DFT results

DFT (PBEsol) run on InAl₂P₂Sb (space group Imm2) finished: V/N = 24.5 Å^3/atom
r2SCAN meta-GGA run on ScRuCuAl (space group Pmmm) finished: V/N = 14.7 Å^3/atom
r2SCAN meta-GGA run on CuAgZn₃ (space group Pnma) finished: V/N = 14.0 Å^3/atom
r2SCAN+rVV10 run on HgFeCl14 (space group C2) finished: V/N = 31.2 Å^3/atom
DFT (PBEsol) run on InAlN₂ (space group R3̄m), external pressure of 7.5 GPa finished: V/N = 10.1 Å^3/atom
DFT (PBEsol) run on β-HgS (space group F4̄3m) finished: V/N = 25.5 Å^3/atom [observed: volume = 25.05 Å³/atom (diffraction)]
MACE-MPA-0 (machine-learned potential) run on LaGa₃Al₂ (space group P3̄m1) finished: V/N = 20.4 Å^3/atom
r2SCAN meta-GGA run on La₂Fe₂GaGe₂Si (space group P1) finished: V/N = 19.8 Å^3/atom